First-principles data

We ran a learned potential, quasi-harmonic to first order, on a structure that the potential relaxed and DFT didn't on LuYCo4 (F-43m) and found that its mean linear thermal expansion at 300 K by a learned potential is 12.3 10⁻⁶/K, its mean linear thermal expansion from 300 to 1000 K by a learned potential is 12.8 10⁻⁶/K, its mean Grüneisen parameter at 300 K by a learned potential is 1.61, its thermal pressure coefficient at 300 K by a learned potential is 4.18 MPa/K, its thermal expansion along a at 300 K by a learned potential is 12.3 10⁻⁶/K and its thermal expansion along b at 300 K by a learned potential is 12.3 10⁻⁶/K.
When chalcopyrite GaP₀.₅As₀.₅ is calculated with LDA, the formation energy is -0.4 eV per atom.
We ran r²SCAN+rVV10 on HgInCl₄ (mercury indium chloride) (P-1) and found that its formation energy is -1.2 eV per atom.
When intermetallic Y₂Ir₂In (Immm) is calculated with r2SCAN, the formation energy is -0.9 eV per atom.
We ran r²SCAN+rVV10 on Cs₃Sb₂I₆Cl₃ (P3m1) and found that its calculated least direct gap is 2.09 eV.
We ran r2SCAN on intermetallic Pt₃CdIn₅ (P3m1) and found that its share of sunlight that a flat surface absorbs is 23 %, its plasmonic quality −ε1/ε2 at 633 nm is 2.58, its reflectance at 633 nm is 84 %, its transmittance of daylight through a film 10 nm thick is 52 %, its contrast of the reflectance between polarisations at 633 nm is 1 points and its ratio of the second-greatest to the greatest of the three principal plasma energies is 1.
We ran PET-OMat-S (machine-learned potential) on D03 Cu₃Al (under biaxial strain of +2.4% in the (001) plane, other dimensions fixed) and found that its lowest optical phonon at the zone centre (negative if imaginary) is 135.4 cm⁻¹.
When CoCr₂Se₄ (cobalt chromium selenide) (Fd-3m) is calculated with r2SCAN, the bipolar splitting is 0.20 eV.
We ran LDA on half-Heusler MgPtSb and found that its volume is 20 Å³ per atom.
We ran r2SCAN on Cs3ZnAlO4 (C2) and found that its density is 4.88 g/cm³, its energy above competing phases is 17 meV/atom and its cohesive energy is 4.06 eV/atom.
We ran r2SCAN on chromium nitride (CrN) (I4/mcm) and found that its density is 4.71 g/cm³, its energy above competing phases is 288 meV/atom and its cohesive energy is 4.71 eV/atom. Experimentally, CrN (NaCl type, Fm-3m) has a cohesive energy of 5.14 eV per atom. Experimentally, CrN (fcc, Fm-3m) has a density of 6.14 g/cm³.
When cubic indium phosphide (F-43m) (under uniaxial strain of +1.2% in the [111] direction) is calculated with SevenNet-l3i5+D3(BJ) (machine-learned potential), the volume is 26 Å³ per atom. In experiments on unstrained InP (F-43m), the volume is 25.03 Å³/atom (diffraction).
When LiMgH₃ (lithium magnesium hydride) (R3c) is calculated with a fit to the RPA's screening (on r²SCAN's bands), the inverse range of the screening is 1.17 Å⁻¹.
We ran r²SCAN+U on cubic perovskite AgNiF₃ (Pm-3m) and found that its formation energy is -1.8 eV per atom.
We ran PET-MAD-S 1.6 (machine-learned potential) on zinc-blende AlAs (F-43m) (+1.6% biaxial strain in the (111) plane) and found that its mean lattice thermal conductivity at 300 K is 85.35 W/(m K), its lattice thermal conductivity across the c axis at 300 K is 84.83 W/(m K), its lattice thermal conductivity along the c axis at 300 K is 86.40 W/(m K) and its mean lattice thermal conductivity at 300 K with a single isotope of each element is 85.35 W/(m K). Experimentally, unstrained AlAs (F-43m) has a thermal conductivity of 91 W/(m K) (300 K, handbook value). Experimentally, unstrained AlAs (zincblende, F-43m) has a thermal conductivity of 91 W/(m K) (300 K) and a thermal conductivity of 91 W/(m K) (298 K).
We ran LAK on Cd₂SnSSe₂ (I4mm) (constrained to the Pb₂SnSSe₂ lattice) and found that its density of states within about 0.2 eV of the Fermi level is 0.139 states/eV per atom.
When antimony(III) oxyfluoride (SbOF) (Pnma) is calculated with PBE, the formation energy is -1.8 eV per atom.
When CIPSe (CuInP₂Se₆) (P31c) is calculated with HSE06, the calculated least direct gap is 1.70 eV.
We ran PBEsol+DMFT at 600 K on Y₂CrO₄ (yttrium chromium oxide) (I4/mmm) (double counting: following, kelvin: 600) and found that its magnetic ions' share of the states at the poorer edge of the gap by DMFT, taken as 0 if there is no gap or a wide band sets it is 73 % and its mean lasting moment of the Cr atoms by DMFT is 3.8 μB.
When LiAl₂NbO₆ (lithium aluminum niobium oxide) (R3) is calculated with G0W0 from r²SCAN, before the exciton, the calculated band gap by G0W0, before the exciton is 6.08 eV.
When Ti₂CH₂ (P-3m1) is calculated with r2SCAN, the net magnetic moment is 0.0 μB per atom.
When Cs₂AgPdI₅ (cesium silver palladium iodide) (P4/mmm) is calculated with r²SCAN+rVV10, the density is 5.05 g/cm³, the energy above competing phases is 24 meV/atom and the cohesive energy is 2.76 eV/atom.
When Ca2C2S (P4/nmm) is calculated with r2SCAN, the density is 2.39 g/cm³, the energy above competing phases is 70 meV/atom and the cohesive energy is 5.52 eV/atom.
When PrFeRu₃Si₄ (praseodymium iron ruthenium silicide) (I4/mmm) is calculated with r2SCAN (remark: 4f moments left out; the magnetic order is undecided), the largest atomic moment is 0.61 μB, the magnetisation is 0.00 T, the size of the spin polarisation at Fermi level is 0.0 % and the lead of parallel spins over the best other order is -2.6 meV per magnetic atom.
When YThTeBr₅ (Pm) is calculated with rev-vdW-DF2, the net magnetic moment is 0.0 μB per atom.
We ran PW91 on the (001) surface plane of ordered Ge₀.₅Si₀.₅O₂ (P2₁) (7.0 Å thick) and found that its surface electron affinity is 5.2 eV.
We ran r2SCAN on chalcopyrite silver aluminum sulfide (I-42d) and found that its formation energy is -0.9 eV per atom.
We ran r²SCAN+rVV10, against HSE06's band edges on an Al-for-Ti substitution in ilmenite-type TiSnO₃ (R-3) and found that its defect's donor level, below the conduction-band bottom is 1.89 eV.
We ran r2SCAN on LiReO4·H2O (P-1) and found that its formation energy is -1.7 eV per atom. Experimentally, LiReO4(H2O) (phase not stated) has a formation enthalpy of -324.9 kcal/mol (298 K).
We ran r2SCAN on the (01-12) surface plane of intermetallic Lu₂CuAgPb₂ (P3m1) and found that its adsorption energy of whole CH4 in r2SCAN is -0.22 eV.
When MgMoN₂ (magnesium molybdenum nitride) (P6₃/mmc) (under biaxial strain of +2% in the (0001) plane, other dimensions fixed) is calculated with HSE06@PBE, the calculated band gap is 1.0 eV.
When Bi2Se2S (Pnma) is calculated with r²SCAN+D4, the volume is 28 Å³ per atom.